Calculated properties

We ran r2SCAN+rVV10 on LaAlTe3 (C2/m, no. 12) and found that its energy separation between the two highest valence bands is 0.61 eV.
We ran r2SCAN+rVV10 on YAlTe2 (Pm, no. 6) and found that its elastic constant C11 is 84.0 GPa, its elastic constant C12 is 40.3 GPa, its elastic constant C13 is 36.1 GPa, its elastic constant C22 is 103 GPa, its elastic constant C23 is 36.7 GPa and its elastic constant C33 is 93.8 GPa.
When P4/nmm WO3(001) on P63mc GaN(11-20) is calculated with r2SCAN+rVV10, the ideal work of separation is 0.647 J/m2, the shortest nearest-neighbor distance across the interface is 1.97 Å and the interface dipole barrier is 0.191 eV.
We ran DFT-HSE06 on interstitial H (H_i) in Y6SeO12 (R-3, no. 148) and found that its E(-/+) - E_VBM is 2.53 eV and its E_CBM - E(-/+) is 1.39 eV.
We ran DFT-r2SCAN on the (100) face of CaNi2Al8 (Pbam, no. 55) (Al termination above CaNiAl3) and found that its γ_surf is 1.16 J/m2.
In experiments on InP (F-43m), the formation enthalpy is -88.7 kJ/mol (298 K). When zincblende InP (F-43m, no. 216) is calculated with r2SCAN+rVV10, the enthalpy of formation is -0.35 eV/atom.
We ran DFT-r2SCAN on ScHfB4 (Pmma) and found that its D_calc is 7.42 g/cc, its E_hull (compound itself excluded from the hull) is 5 meV/atom, its cohesive energy is 6.86 eV/atom and its DOS(EF) is 0.19 per eV per atom.
When Fm-3m Ag(111) on Fddd Ag2SO4(001) is calculated with r2SCAN+rVV10, the shortest nearest-neighbor distance across the interface is 2.53 Å and the interface dipole barrier is -0.964 eV.
When Hf29RuN40 (C2/m, no. 12) is calculated with DFT-r2SCAN, the modulus of elasticity in shear is 131 GPa and the Young's modulus is 325 GPa.
We ran r2SCAN with HSE06 band edges on Ca substituting for La (Ca_La) in La2MgPtO6 (P21/c, no. 14) (remark: further charges may be stable) and found that its unpaired electron number in the q = 0 state is 1 and its unpaired electron number in the q = -1 state is 0.00.
We ran DFT-r2SCAN on YSc3Ir4 (P4/mmm, no. 123) and found that its colour parameter L* is 78, its colour parameter a* is 4, its b* (CIELAB color) is 26 and its C* (CIELAB color) is 26.
We ran DFT-r2SCAN on LaGa3O6 (Pbca, no. 61) and found that its volume is 12.2 Å^3/atom.
When Au2InTe4 (I41/amd, no. 141) is calculated with r2SCAN+rVV10, the reflectance at 450 nm is 39 %, the reflectance at 550 nm is 49 %, the reflectance at 633 nm is 47 % and the reflectance at 650 nm is 46 %.
We ran DFT-r2SCAN on the (10-14) face of GaAl(BO3)2 (R-3, no. 148) and found that its E_vac − E_VBM is 7.83 eV.
We ran r2SCAN+rVV10 on Sr2ZnP2 (Cmc21, no. 36) and found that its distance between the nearest zinc and phosphorus atoms is 2.46 Å and its distance between the nearest strontium and phosphorus atoms is 2.94 Å.
When KTlRuBr6 (P-31c, no. 163) is calculated with r2SCAN+rVV10, the distance between the nearest ruthenium and bromine atoms is 2.50 Å, the distance between the nearest thallium and bromine atoms is 2.87 Å and the distance between the nearest potassium and bromine atoms is 3.19 Å.
We ran DFT-r2SCAN on Sc7SbS5 (Cmcm, no. 63) and found that its number of electrons in occupied 3d states per Sc atom is 2.0, its occupied Sc 3d band centre relative to EF is -2.85 eV, its number of electrons in occupied 5s states per Sb atom is 1.5, its occupied Sb 5s band centre relative to EF is -10.14 eV, its number of electrons in occupied 5p states per Sb atom is 4.0 and its occupied Sb 5p band centre relative to EF is -3.32 eV.
We ran r2SCAN+U on Ni5Cr(PO4)6 (R3) and found that its Vzz at the Cr nucleus is -6.43 ×10²¹ V/m², its EFG asymmetry parameter η at the Cr site is 0.00, its absolute value of the nuclear quadrupole coupling constant of chromium is 23.3 MHz and its frequency of the uppermost Cr NQR line is 11.7 MHz.
When Tl2SiSeS2 (P-1, no. 2) is calculated with DFT-HSE06, the computed bandgap is 2.39 eV.
We ran DFT-HSE06 on Ga4B2N4AsP (Cm, no. 8) and found that its enthalpy of formation is -0.37 eV/atom.
We ran DFT-HSE06 on Rb2BaPa2O7 (I4/mmm, no. 139) and found that its computed bandgap is 4.98 eV.
We ran DFT-r2SCAN on Ru2GaSn (P4/mmm, no. 123) and found that its Ru 4d contribution to N(EF) in states per eV per Ru atom is 0.53, its Ga 4s contribution to N(EF) in states per eV per Ga atom is 0.038, its Ga 4p contribution to N(EF) in states per eV per Ga atom is 0.091, its Sn 5s contribution to N(EF) in states per eV per Sn atom is 0.030 and its Sn 5p contribution to N(EF) in states per eV per Sn atom is 0.10.
When full-Heusler Ni2HfSn is calculated with PBEsol+SOC, the unscreened plasma energy ħω_pl is 4.1 eV, the ⟨v_F²⟩^(1/2) is 0.45 ×10⁶ m/s, the ħω_ln is 9.8 meV, the coupling-weighted RMS phonon energy is 12 meV, the EPC constant λ × second moment of the phonon energy ⟨ω²⟩ is 76 meV² and the phonon energy at which the cumulative electron-phonon coupling λ(ω) reaches half its total is 9.1 meV.
We ran r2SCAN+rVV10 on Cs3Sr2Br5Cl2 (I4/mmm, no. 139) and found that its enthalpy of formation is -2.31 eV/atom.
We ran r2SCAN+rVV10 on In4Sb3As (P-43m, no. 215) and found that its volume is 33.0 Å^3/atom.
When Ba2LaCu3O6 (P4/mmm) is calculated with r2SCAN+U, the average Bader charge of Ba is 1.54 e, the average Bader charge of La is 2.12 e, the average Bader charge of Cu is 0.86 e and the average Bader charge of O is -1.29 e.
When CoNi3 (Pmm2) is calculated with DFT-r2SCAN, the interband ε2 averaged over 800–2500 nm is 38.
Experimentally, Zn2GeO4 (R-3) has a highest zone-centre phonon of 802 cm⁻¹ (micro-Raman). We ran AM05+U on Zn2GeO4 (I-42m) (remark: without LO-TO splitting) and found that its highest phonon wavenumber at q = 0 (without LO–TO splitting) is 740 cm⁻¹.
In the lab, Co2MnGa (Fm-3m) shows a highest zone-centre phonon of 260 cm⁻¹ (film, room-temperature infrared reflectance and transmittance). When Heusler Co2MnGa (Fm-3m, no. 225) ([110] axis strained uniaxially by -0.8%) is calculated with MACE-MPA-0 (machine-learned potential) (remark: without LO-TO splitting), the highest phonon wavenumber at q = 0 (without LO–TO splitting) is 228 cm⁻¹.
We ran r2SCAN+U on the (100) face of Fe(SeO3)F (P21/c, no. 14) (O termination above FeO) and found that its magnetic moment within the atomic spheres of the uppermost Fe atoms is 3.76 μB.
When K2YNb5O15 (Cmmm, no. 65) is calculated with DFT-r2SCAN, the hull distance is 17 meV/atom, the cohesive energy is 6.48 eV/atom and the D_calc is 4.69 g/cc.
We ran HSE06+SOC on NbRuSb half-Heusler and found that its Seebeck coefficient S of the undoped material at 600 K is -270 uV/K and its Seebeck coefficient S of the undoped material at 900 K is -164 uV/K.